First-principles data

crystal  symmetry  system  theory  remark  result  lab value
NiAl(110) contact to 1L PdSe<sub>2</sub>  -  -  r²SCAN+rVV10 with HSE06 band edges  the sheet didn't stay whole; this method failed a lab check: a barrier's change between two contacts, against spectra  electron injection barrier 1.00 eV; hole injection barrier 1.24 eV  -
ceria (CeO2)  Fm-3m  +1.5% uniaxial strain along [001], other dimensions held  M05  -  calculated direct gap E<sub>g</sub>,dir 4.465 eV  unstrained CeO2 (fluorite, Fm-3m): smallest direct gap = 3.37 eV (powder, diffuse reflectance)
Ti<sub>5</sub>W<sub>4</sub>Ir  P4/mmm, no. 123  -  DFT-PBEsol  -  volume per atom 15.3 Å3/atom  -
Sb<sub>2</sub>Se<sub>3</sub>  R-3m, no. 166  -  r²SCAN+rVV10  -  electron affinity of the monolayer 4.81 eV; geometric thickness of one layer (without vdW radii) 6.87 Å; monolayer strain on release from the crystal -0.4 %; center-to-center distance between adjacent layers in the bulk 9.66 Å; min. interlayer contact length 3.66 Å  -
MoMn<sub>4</sub>Ru<sub>3</sub>  P-6m2, no. 187  -  DFT-r2SCAN  -  heat of formation 0.01 eV per atom  -
Ag<sub>8</sub>In<sub>3</sub>Sn  R3m, no. 160  +3% uniaxial strain along [0001]  DFT-r2SCAN  -  volume per atom 20.4 Å3/atom  -
Ni2Pd5Au5  C2/m  -  DFT-r2SCAN  -  density of states at the Fermi level with spin-orbit coupling 0.65 per eV per atom  -
C15H11IO4  P-1  -  r²SCAN+rVV10  -  EFG V<sub>zz</sub> (I) 114 ×10²¹ V/m²; η of the EFG at I 0.14; I quadrupolar coupling constant C<sub>Q</sub> (absolute value) 1891 MHz; highest NQR transition frequency for I 565 MHz  -
La<sub>2</sub>Pd<sub>3</sub>InSn<sub>4</sub>  P-4m2, no. 115  -  DFT-r2SCAN  -  optical reflectivity R at 450 nm 49 %; optical reflectivity R at 550 nm 52 %; optical reflectivity R at 633 nm 54 %; optical reflectivity R at 650 nm 54 %  -
BaPt<sub>4</sub>B<sub>4</sub>  I4/m, no. 87  -  DFT-r2SCAN  -  N_5d(E<sub>F</sub>) of Ba in states/(eV·Ba atom) 0.16; N_5d(E<sub>F</sub>) of Pt in states/(eV·Pt atom) 0.15; N_2p(E<sub>F</sub>) of B in states/(eV·B atom) 0.15  -
HgZnSi<sub>2</sub>As<sub>4</sub>(100) slab  I-4, no. 82  -  DFT-r2SCAN  -  surface energy 0.64 J/m^2  -
Ca<sub>2</sub>AgAu<sub>3</sub>  Cm, no. 8  -  DFT-r2SCAN  -  volume per atom 22.4 Å3/atom  -